Calculated properties

Task: estimate the PBE0 result for a Nb<sub>Hf</sub>-N<sub>i</sub> pair in monoclinic HfO<sub>2</sub> (remark: Nb_Hf–N_i(-3) can rearrange into a lower defect; Nb_Hf–N_i can rearrange into a lower defect; N_i(-3) can rearrange into a lower defect; the host may rearrange around N_i(-3); N_i can rearrange into a lower defect).
Answer: binding energy of the complex (Nb<sub>Hf</sub><sup>0</sup> + N<sub>i</sub><sup>3-</sup> ⇌ (Nb<sub>Hf</sub>–N<sub>i</sub>)<sup>3-</sup>, isolated defects minus complex) 0.41 eV

Task: estimate the r2SCAN with HSE06 band edges result for a Li<sub>i</sub> center in Nd(IO<sub>3</sub>)<sub>3</sub> (P2<sub>1</sub>/c, monoclinic) (atomic chemical potentials pinned by the products of host decomposition) (remark: further charges may be stable).
Answer: defect formation energy of the +1 charge state for E<sub>F</sub> at the valence band edge -1.28 eV

Task: estimate the r2SCAN result for the Pd<sub>2</sub>AgGa (001) surface (P4/mmm, tetragonal).
Answer: surface energy σ 1.24 J m-2

Q: What does r2SCAN give for BaPt2Si2 (C2/c)?
A: The elastic stiffness constant C<sub>44</sub> is 59.3 GPa, the elastic stiffness constant C<sub>55</sub> is 39.7 GPa, the elastic stiffness constant C<sub>66</sub> is 53.1 GPa, the elastic stiffness constant C<sub>15</sub> is 9.5 GPa, the elastic stiffness constant C<sub>25</sub> is 7.3 GPa and the elastic stiffness constant C<sub>35</sub> is 9.1 GPa.

Q: What does r2SCAN give for TiAl3-type Pd<sub>3</sub>In (I4/mmm, tetragonal)?
A: The a is 4.126 Å, the c is 7.548 Å, the density ρ is 11.22 g/cc, the mean nearest-neighbor separation is 2.796 Å, the shortest Pd–neighbor distance in the first coordination shell is 2.796 Å and the maximum first-shell Pd–neighbour separation r<sub>max</sub> is 2.918 Å.
When it is measured, a = 4.1, c = 7.476 Å.

Q: What does r2SCAN+rVV10 give for K<sub>2</sub>CaCeTe<sub>4</sub> (P2/m, monoclinic)?
A: The average Bader volume per K atom is 22.5 Å3, the average Bader volume per Ca atom is 14.9 Å3, the average Bader volume per Ce atom is 21.5 Å3 and the average Bader volume per Te atom is 52.1 Å3.

Q: What does HSE06+D3 give for ThTe2 (P-3m1)?
A: The magnetic moment per atom is 0.00 μB per atom.

Q: What does r2SCAN+U+rVV10 give for Tl<sub>3</sub>WI<sub>2</sub>Br<sub>6</sub> (P-1, triclinic)?
A: The W–Br nearest-neighbor distance is 2.53 Å, the Tl–I nearest-neighbor distance is 3.05 Å and the Tl–Br nearest-neighbor distance is 3.10 Å.

Task: estimate the r2SCAN result for Ca<sub>3</sub>Cu<sub>7</sub>Ge<sub>4</sub> (Imm2, orthorhombic).
Answer: lightness in the CIE L*a*b* color space 77, a* value 1, b* 0.00 and CIELAB chroma C* 1

Q: What does PBEsol give for BeO (P4<sub>2</sub>/mnm, tetragonal)?
A: The lowest ω<sub>opt</sub>(Γ) (< 0 if imaginary) is 180.3 cm⁻¹, the average ε<sub>∞</sub> is 3.049, the directionally averaged long-wavelength refractive index is 1.746 and the n<sub>e</sub> − n<sub>o</sub> is -0.015.
In experiments on BeO (P63mc), the electronic permittivity is 2.95 (square of refractive index) and the size of the birefringence is 0.014 (single crystal). In experiments on BeO (hexagonal, P63mc), the refractive index is 1.72 (at 589 nm).

Task: estimate the r2SCAN result for MnNi<sub>12</sub>Zn<sub>3</sub> (P4/mmm, tetragonal).
Answer: average Bader volume per Mn atom 10.0 Å3, average Bader volume per Ni atom 11.3 Å3 and average Bader volume per Zn atom 10.4 Å3

Q: What does r2SCAN give for Mg2GaSbN4 (Pmn21) (at 600 K)?
A: The heat-carrier mean free path (median) is 130 nm, the median group velocity of heat-carrying phonons is 3.7 km/s and the τ<sub>median</sub> of heat-conducting phonons is 33 ps.

Q: What does r2SCAN+U give for Ba4Fe2WMoO12 (C2)?
A: The mean onsite force constant of the barium atoms is 107 N/m, the mean onsite force constant of the iron atoms is 138 N/m, the mean onsite force constant of the tungsten atoms is 604 N/m, the mean onsite force constant of the molybdenum atoms is 539 N/m and the mean onsite force constant of the oxygen atoms is 177 N/m.

Q: What does r2SCAN+U give for Sr2NiRhO6 (I4/m)?
A: The electric field gradient (EFG) V<sub>zz</sub> at strontium nuclei is -4.34 ×10²¹ V/m², the Sr-site field-gradient asymmetry parameter is 0.01, the absolute value of eQV_zz/h at the strontium nucleus is 32.0 MHz, the highest pure quadrupole resonance frequency of strontium is 5.33 MHz, the electric field gradient (EFG) V<sub>zz</sub> at nickel nuclei is 1.56 ×10²¹ V/m² and the Ni-site field-gradient asymmetry parameter is 0.09.

Task: estimate the r2SCAN result for ZrIrAl (Pnma, orthorhombic).
Answer: DOS at E<sub>F</sub> 0.52 per eV per atom

Task: estimate the r2SCAN+rVV10 shifted to the HSE06 gap result for HgZnSe<sub>2</sub> (P-4m2, tetragonal).
Answer: long-wavelength refractive index 2.85, electronic dielectric constant 8.12, real part of the complex refractive index at 589 nm 2.98, optical anisotropy Δn in the long-wavelength limit 0.011, Δn(589 nm) 0.141 and lowest photon energy with direct absorption coefficient α<sub>dir</sub> ≥ 1 μm⁻¹ 0.94 eV

Task: estimate the r2SCAN+rVV10 result for trigonal Si<sub>3</sub>N<sub>4</sub>(10-10) covered by trigonal Ta<sub>2</sub>C(01-11).
Answer: shortest distance across the interface 2.16 Å and dipole-induced potential shift at the interface -1.17 eV

Task: estimate the r2SCAN result for RhPtCuGa (F-43m, cubic).
Answer: imaginary part of the interband dielectric function at 0.5 eV 15, imaginary part of the interband dielectric function at 0.75 eV 20, imaginary part of the interband dielectric function at 1 eV 24, imaginary part of the interband dielectric function at 1.25 eV 29, imaginary part of the interband dielectric function at 1.5 eV 24 and imaginary part of the interband dielectric function at 2 eV 23

Task: estimate the PBEsol result for CuAg<sub>2</sub>Al<sub>3</sub>S<sub>6</sub> (C2, monoclinic).
Answer: orientationally averaged effective hole mass (harmonic average) 0.544 m0, Voigt–Reuss–Hill shear modulus 24.43 GPa, E<sub>Hill</sub> 66.54 GPa, maximum zone-centre vibrational frequency of the computational cell 446.1 cm⁻¹, formation energy referenced to the P-4m2 phases of CuAlS<sub>2</sub> and AgAlS<sub>2</sub> 11.25 meV per atom and isotropic Poisson ratio (VRH) 0.362

Q: What does r2SCAN give for Mg<sub>2</sub>CoNiGe<sub>2</sub> (Ibam, orthorhombic)?
A: The magnetic moment per atom is 0.00 μB per atom.

Q: What does r2SCAN+D3(BJ) give for C<sub>6</sub>FI<sub>2</sub>N<sub>3</sub>O<sub>6</sub> (C2, monoclinic) (in the unit cell of C<sub>6</sub>HI<sub>2</sub>N<sub>3</sub>O<sub>6</sub>)?
A: The calculated band gap is 1.89 eV.

Q: What does r2SCAN give for SrRh<sub>4</sub>Si<sub>4</sub> (P4<sub>2</sub>/nmc, tetragonal)?
A: The absorption cross section per particle volume (C<sub>abs</sub>/V) for a small sphere immersed in water, 400 to 700 nm is 20 μm²/μm³ and the absorption cross section per particle volume (C<sub>abs</sub>/V) for a small sphere immersed in water, 700 to 1350 nm is 7.3 μm²/μm³.

Q: What does r2SCAN give for a dilute Ga solute in ScMnGe (P-62m) (remark: it replaces Ge)?
A: The solution enthalpy at the solid solubility limit is -0.26 eV and the volume change ΔV is 1.7 Å³ per solute atom.

Task: estimate the r2SCAN result for Ba2Sr2Cu (P4/mmm).
Answer: absolute value of eQV_zz/h at the copper nucleus 10.7 MHz and highest pure quadrupole resonance frequency of copper 5.34 MHz

Task: estimate the r2SCAN+D3 result for L21 Pd<sub>2</sub>HfIn.
Answer: average volume per atom 17.3 Å^3/atom

Q: What does r2SCAN with HSE06 band edges give for a Sc<sub>Y</sub> center in YScO<sub>3</sub> (Ibca, orthorhombic) (8e site, x = 0, y = 0.25, z = 0.04, in the growth limit that most favours the defect) (remark: further charges may be stable)?
A: The defect formation energy of the 0 charge state for E<sub>F</sub> at the valence band edge is 0.03 eV.

Task: estimate the r2SCAN+rVV10 with HSE06 band edges result for the hexagonal CaAgAs(10-10)/hexagonal MoS<sub>2</sub>(0001) interface.
Answer: barrier height for holes going from the film to the substrate 1.14 eV

Q: What does r2SCAN give for WAl<sub>4</sub> (Cm, monoclinic)?
A: The plasma energy is 2.24 eV, the Fermi-surface rms average of v<sub>F</sub> is 3.03 ×10⁵ m/s, the ρλ is 34.5 ×10⁻¹⁶ Ω m², the minimum unscreened plasma frequency is 1.32 eV, the ω<sub>p</sub>,max is 3.02 eV and the resistivity–mean free path product along the best axis is 20.3 ×10⁻¹⁶ Ω m².

Q: What does r2SCAN give for ScRhPdPt (Pmmm, orthorhombic)?
A: The elastic stiffness constant C<sub>11</sub> is 268 GPa, the elastic stiffness constant C<sub>12</sub> is 148 GPa, the elastic stiffness constant C<sub>13</sub> is 159 GPa, the elastic stiffness constant C<sub>22</sub> is 269 GPa, the elastic stiffness constant C<sub>23</sub> is 158 GPa and the elastic stiffness constant C<sub>33</sub> is 272 GPa.

Task: estimate the r2SCAN result for Pd<sub>8</sub>SnSi<sub>2</sub> (C2/m, monoclinic).
Answer: absorption cross section per particle volume (C<sub>abs</sub>/V) for a small sphere immersed in water, 400 to 700 nm 20 μm²/μm³ and absorption cross section per particle volume (C<sub>abs</sub>/V) for a small sphere immersed in water, 700 to 1350 nm 6.4 μm²/μm³

Task: estimate the r2SCAN result for the AgInSeTe (010) surface (Cc, monoclinic) (t<sub>film</sub> = 13.3 Å).
Answer: surface IP 5.55 eV

Q: What does r2SCAN+rVV10 give for La6CP2S3 (C2/m)?
A: The P 3p-band center vs. E<sub>F</sub> (occupied states) is -2.45 eV, the n(S 3p) per atom summed over filled states is 4.6 and the S 3p-band center vs. E<sub>F</sub> (occupied states) is -4.16 eV.